{"formula": "Mo4GaGeC2", "sg": "No. 187", "xc": "PET-OMat-S (machine-learned potential)", "formation enthalpy [eV atom⁻¹]": -0.1}
{"formula": "Ba2MgAu3", "sg": "No. 69", "xc": "DFT-r2SCAN", "V_zz at the Mg nucleus [×10²¹ V/m²]": 2.34, "EFG asymmetry parameter η at the Mg site": 0.01, "Mg NQCC (absolute value) [MHz]": 11.3, "highest zero-field quadrupole resonance frequency of the Mg nuclei [MHz]": 3.38}
{"formula": "SrCa5O6", "sg": "No. 12", "xc": "DFT-HSE06", "computed bandgap energy [eV]": 5.2}
{"formula": "rhombohedral Ga7Te10(01-12)/cubic GeTe(110) stack", "xc": "r²SCAN+rVV10 with HSE06 band edges", "hole barrier from the film into the substrate [eV]": -0.65, "electron barrier from the substrate into the film [eV]": 0.55}
{"formula": "SrInAs", "sg": "No. 156", "xc": "DFT-r2SCAN", "lowest optical-branch frequency at the BZ center (negative for an imaginary mode) [cm⁻¹]": 102.6, "isotropic average of the lattice thermal conductivity tensor at 300 K [W m-1 K-1]": 3.772, "phonon thermal conductivity perpendicular to the c-axis at 300 K [W m-1 K-1]": 4.036, "lattice thermal conductivity κ_L along c at 300 K [W m-1 K-1]": 3.245, "κ_l,avg (300 K, no isotope scattering) [W m-1 K-1]": 3.777}
{"formula": "Hg4ZnS4Te", "sg": "No. 44", "xc": "DFT-PBEsol", "formation enthalpy [eV atom⁻¹]": -0.3}
{"formula": "BeCdSn2P4", "sg": "No. 82", "xc": "r²SCAN+rVV10", "ρ_calc [g/cm3]": 4.49, "formation energy ΔE_cp relative to the most competing phases [meV atom⁻¹]": 24, "energy of cohesion [eV atom⁻¹]": 3.50}
{"formula": "YbO(OH)", "sg": "P21/m", "xc": "DFT-r2SCAN", "average QTAIM atomic volume of Yb [Å3]": 12.2, "average QTAIM atomic volume of O [Å3]": 13.7, "average QTAIM atomic volume of H [Å3]": 2.4}
{"formula": "YScHf2As4", "sg": "No. 10", "xc": "DFT-r2SCAN", "computed bandgap energy [eV]": 0.0}
{"formula": "Ba3Pd4Sn4", "sg": "No. 71", "xc": "DFT-r2SCAN", "stiffness matrix element C11 [GPa]": 102, "stiffness matrix element C12 [GPa]": 34.7, "stiffness matrix element C13 [GPa]": 56.4, "stiffness matrix element C22 [GPa]": 75.7, "stiffness matrix element C23 [GPa]": 45.3, "stiffness matrix element C33 [GPa]": 93.6}
{"formula": "Mo3Zn", "sg": "No. 223", "xc": "HISS", "mean density of states in a window of roughly ±0.2 eV centred on E_F [states/eV per atom]": 0.436, "stiffness matrix element C11 [GPa]": 436.5, "stiffness matrix element C12 [GPa]": 171.2}
{"formula": "tetragonal WSi2(001) deposited on rhombohedral GeTe(11-20)", "xc": "r²SCAN+rVV10", "remark": "this method failed a lab check: work of separation", "ideal work of separation [J/m2]": 1.48}
{"formula": "TiMo2Ga2", "sg": "No. 127", "xc": "DFT-r2SCAN", "mean density of states in a window of roughly ±0.2 eV centred on E_F [states/eV per atom]": 0.347}
{"formula": "Y2PaMoO8", "sg": "No. 65", "xc": "DFT-r2SCAN", "shortest Mo–O bond length [angstrom]": 1.88, "shortest Pa–O bond length [angstrom]": 2.11, "shortest Y–O bond length [angstrom]": 2.22}
{"formula": "Rb2ZrTe3", "sg": "P21/c", "xc": "r²SCAN+rVV10", "formation energy relative to the convex hull [meV atom⁻¹]": 0.0, "energy of cohesion [eV atom⁻¹]": 3.75, "ρ_calc [g/cm3]": 4.70, "E_form (SOC) [eV atom⁻¹]": -1.216}
{"formula": "cubic ZrIr3(100)/cubic MgSe(100) interface", "xc": "r²SCAN+rVV10 with HSE06 band edges", "remark": "this method failed a lab check: a barrier's change between two metals on one substrate", "n-type barrier height [eV]": 1.38, "p-type barrier height [eV]": 1.16}
{"formula": "MgSiO3 post-perovskite", "sg": "No. 63", "case": "-1% biaxial strain in the (001) plane", "xc": "HSE06+BSE", "reflectivity at 589 nm [%]": 8.645, "index of refraction n for 589 nm light": 1.833, "expt.": "unstrained MgSiO3 (enstatite): refractive index = 1.66 (at 589 nm, single listed value)"}
{"formula": "Au2F5", "sg": "P-1", "xc": "DFT-HSE06", "computed bandgap energy [eV]": 1.6}
{"formula": "SnSiO3", "sg": "R-3", "case": "holes", "xc": "HSE06 with spin–orbit coupling", "maximum S²σ/τ at 300 K [×10¹⁰ W/(m K² s)]": 2.7, "maximum S²σ/τ at 600 K [×10¹⁰ W/(m K² s)]": 7.4, "maximum S²σ/τ at 900 K [×10¹⁰ W/(m K² s)]": 13}
{"formula": "Ag2Al6AsP3Te4", "sg": "No. 42", "xc": "DFT-PBEsol", "atomic volume [Å3/atom]": 25}
{"formula": "Nb2PbO6", "sg": "No. 15", "xc": "MACE-MPA-0 (machine-learned potential)", "atomic volume [Å3/atom]": 14, "expt.": "Nb2PbO6 (R3m): volume = 13.62 Å³/atom (diffraction)"}
{"formula": "MnBAsO", "sg": "No. 26", "xc": "DFT-r2SCAN", "formation enthalpy [eV atom⁻¹]": -0.9}
{"formula": "Ni4Rh", "sg": "No. 87", "xc": "DFT-r2SCAN", "computed bandgap energy [eV]": 0.0}
{"formula": "Ga2SbAs", "sg": "I-42d", "case": "Mg on Ga's site, in the growth that favours it most", "xc": "r²SCAN+rVV10 with HSE06 band edges", "ΔE_f(q = 0) with the Fermi energy at the VBM [eV]": 0.96, "ΔE_f(q = -1) with the Fermi energy at the VBM [eV]": 0.98}
{"formula": "MgGaTiO4", "sg": "No. 91", "xc": "r²SCAN+U", "Ga NQCC (absolute value) [MHz]": 5.66, "highest zero-field quadrupole resonance frequency of the Ga nuclei [MHz]": 3.26, "V_zz at the Ti nucleus [×10²¹ V/m²]": -7.88, "EFG asymmetry parameter η at the Ti site": 0.40, "Ti NQCC (absolute value) [MHz]": 47.1, "highest zero-field quadrupole resonance frequency of the Ti nuclei [MHz]": 9.92}
{"formula": "ScW2Fe9", "sg": "No. 166", "xc": "r²SCAN with spin–orbit coupling", "m_orb(Sc) for M ∥ c [Bohr magnetons]": -0.002}
{"formula": "KNaNdNbO5", "sg": "No. 129", "case": "at 300 K", "xc": "DFT-r2SCAN", "a-axis κ_ph within one 100 nm crystallite [W m-1 K-1]": 2.4, "b-axis lattice thermal conductivity of a single 100 nm grain [W m-1 K-1]": 2.4, "lattice thermal conductivity along the c axis within a single 100 nm grain [W m-1 K-1]": 1.5}
{"formula": "Au2Sn3S4", "sg": "R-3m", "xc": "r²SCAN+rVV10", "G [GPa]": 17, "E [GPa]": 47}
{"formula": "calcite-type ScBO3", "xc": "DFT-r2SCAN", "specific heat c at T = 300 K [J/g·K]": 0.760}
{"formula": "C16H20S2Si2", "sg": "No. 14", "xc": "r²SCAN+rVV10 shifted to the HSE06 gap", "n(0)": 1.92, "ε_inf": 3.67, "index of refraction n for 589 nm light": 2.08, "birefringence in the long-wavelength limit": 0.573, "Δn at 589 nm": 0.845, "direct absorption onset at α = 1 μm⁻¹ [eV]": 3.00}
{"formula": "Cu6Ni2O7", "sg": "No. 225", "xc": "DFT-r2SCAN", "ρ_calc [g/cm3]": 7.02, "formation energy ΔE_cp relative to the most competing phases [meV atom⁻¹]": 177, "energy of cohesion [eV atom⁻¹]": 4.14, "total density of states (TDOS) at E_F [per eV per atom]": 0.51}
{"formula": "Na6FeS4", "sg": "No. 186", "xc": "DFT-r2SCAN", "electron effective mass m* [mₑ]": 12.00}